Task: estimate the r²SCAN result for melt-quenched amorphous tantalum-titanium-zirconium (69 at.% Ta, 21 at.% Ti and 10 at.% Zr) (remark: a learned potential made the glass; some cells are partly ordered).
Answer: harmonic heat capacity (500 K) 0.171 J/(g K) and harmonic heat capacity (600 K) 0.171 J/(g K)

Task: estimate the PBE0 result for Tl2Hg3Se4 [C2/c, #15] (on the r2SCAN+rVV10 structure).
Answer: calculated least direct gap 2.55 eV
As measured, it has an optical gap of 1.57 eV (at an unstated temperature).

Task: estimate the HSE06 result for Cs2WBrF6 [C2/m, #12].
Answer: sizes of the largest moments within atomic spheres (W) 0.44 μB

Q: What does r²SCAN give for copper(II) molybdate (CuMoO4) [P-1, #2] (at 600 K)?
A: The frequency below which heat is carried (50%) is 63 cm-1 and the frequency below which heat is carried (90%) is 281 cm-1.